At the r²SCAN level, tin triphosphide (space group R-3m, #166) shows a density of 4.13 g/cm³, an energy above competing phases of 4 meV/atom, a cohesive energy of 3.38 eV/atom and a states at Fermi level of 0.21 per eV per atom. Measurements on it find a density of 4.1 g/cm³ (273 K).
At the PBEsol0 level, yttrium palladium bismuthide (space group F-43m, #216) (on the lattice of YNiBi) shows a computed smallest direct gap of 2.280 eV. Experimentally, unstrained YPdBi (F-43m) has a band gap of 0.1 eV (4.6 K, scanning tunnelling spectroscopy).
According to r²SCAN, Mg6HfAlB4 (magnesium hafnium aluminum boride) (space group P-6m2, #187) has a volume of 15.5 Å³/atom.
According to r²SCAN, CaSm2SnC (calcium samarium tin carbide) (space group P4/mmm, #123) has a density of 6.24 g/cm³, an energy above competing phases of 23 meV/atom and a states at Fermi level of 0.12 per eV per atom.
According to r2SCAN+rVV10, InPS4 (space group I-4, #82) has a volume of 24.0 Å³/atom. Experiment gives it a volume of 23.87 Å³/atom (diffraction).
At the r2SCAN+U level, Sr4Mn3O9 (strontium manganese oxide) (space group Imm2, #44) shows a formation energy of -2.63 eV/atom.
At the r²SCAN level, K2MgH4 (potassium magnesium hydride) (space group I4/mmm, #139) shows a density of 1.63 g/cm³, an energy above competing phases of -12 meV/atom and a cohesive energy of 2.17 eV/atom.
According to PET-OMAD-S (machine-learned potential), CsCl-type rhodium aluminide (-1.5% uniaxial strain along [111]) has an energy relative to the unstrained cell of 2.756 meV/atom and a uniaxial stress, positive in tension of -4.582 GPa.
At the GGA-PBE level, KNiBr3 (potassium nickel bromide) (space group P63/mmc, #194) (compare: mixture) shows a volume in PBE of 29.06 Å³ per atom, a formation energy in PBE of -0.920 eV per atom and a largest moment on an atom in PBE of 1.38 μB.
According to r²SCAN, RbHTe (space group P63mc) has a computed band gap of 2.44 eV.
According to GGA-PBE, Y3Si2C2 (space group Cmmm, #65) has a formation energy of -0.54 eV/atom.
According to r2SCAN+rVV10, KSn(SO4)F (space group P-1, #2) has a density of 3.58 g/cm³, an energy above competing phases of 74 meV/atom and a cohesive energy of 4.42 eV/atom.
According to r2SCAN+rVV10, Tl2PoI6 (space group Fm-3m, #225) has a density of 6.04 g/cm³, an energy above competing phases of 68 meV/atom and a cohesive energy of 2.18 eV/atom.
At the GGA-PBEsol level, La9Sn3C2 (lanthanum tin carbide) (space group P-3m1, #164) shows a formation energy of -0.51 eV/atom.
According to PBEsol+DMFT at 600 K, paramagnetic, BaAuRuO5 (barium gold ruthenium oxide) (space group Imma, #74) (double counting: following, kelvin: 600) has a paramagnet's gap by DMFT of 0.0 eV, a paramagnet's largest lasting local moment along one axis by DMFT of 2.2 μB and a largest instantaneous local moment along one axis by DMFT of 2.58 μB.
At the HSE level, HgAl2S4 (mercury aluminum sulfide) (space group Fd-3m, #227) shows a computed least direct gap of 2.37 eV.